Computed values

orthorhombic K2NiVS4 (Fddd); r²SCAN; calculated min. direct gap: 0.52 eV
BiSbTeSe2 (R3m); HSE; calculated min. direct gap: 1.18 eV; vs measured: BiSbTeSe2 (tetradymite solid solution, R-3m): band gap = 0.3 eV (77 K, scanning tunneling spectroscopy)
indium mononitride (InN); HSE06+D3; calculated min. direct gap: 0.81 eV; vs measured: band gap = 0.7 eV (wurtzite, 298 K, approximate)
rhombohedral YInN2 (R-3m); r²SCAN; calculated min. direct gap: 2.34 eV
triclinic C12H14Fe2N4O4S2 (P-1); r²SCAN+rVV10; calculated min. direct gap: 2.05 eV
triclinic Mn6O7F5 (P1); r²SCAN+U; calculated min. direct gap: 0.75 eV
monoclinic Tl2Hg3Te4 (C2/c); HSE; calculated min. direct gap: 1.49 eV; vs measured: optical gap = 0.9 eV (at an unstated temperature)
orthorhombic Cd3WN4 (Pmn2_1); HSE; calculated min. direct gap: 2.30 eV; calculated band-gap energy (incl. SOC): 2.26 eV; ρ_calc: 7.84 g/cm³; formation energy with respect to competing phases: 175 meV atom⁻¹
rhombohedral LiTl2CrF6 (R-3m); HSE; calculated min. direct gap: 5.13 eV
monoclinic LaEr3S6 (P2_1/m); HSE (remark: 4f levels left out); calculated min. direct gap: 1.81 eV
monoclinic KMgNpTe3 (P2_1/m); HSE; calculated min. direct gap: 1.96 eV
tetragonal Pr2O2BrCl (P4mm); HSE (remark: 4f levels left out); calculated min. direct gap: 5.81 eV
tetragonal yttrium oxide fluoride (P4/nmm); GW (G0W0 from r²SCAN); calculated min. direct gap: 7.62 eV; quasiparticle weight at the valence band maximum: 0.79; renormalisation factor Z at the conduction-band minimum: 0.86; calculated band-gap energy (incl. SOC): 7.35 eV; calculated E_g^dir (with SOC): 7.60 eV; vs measured: YOF (R-3m): band gap = 7.2 eV (powder)
trigonal PbMgNpO6 (P-31c); r²SCAN; calculated min. direct gap: 1.10 eV; calculated band-gap energy (incl. SOC): 0.96 eV
CsTlNi2Mo3O12 (P213); r²SCAN+U; calculated min. direct gap: 4.02 eV
tetragonal Sr4SbSe2Cl (I4/mmm); HSE; calculated min. direct gap: 1.72 eV; calculated band-gap energy (incl. SOC): 1.55 eV; calculated E_g^dir (with SOC): 1.57 eV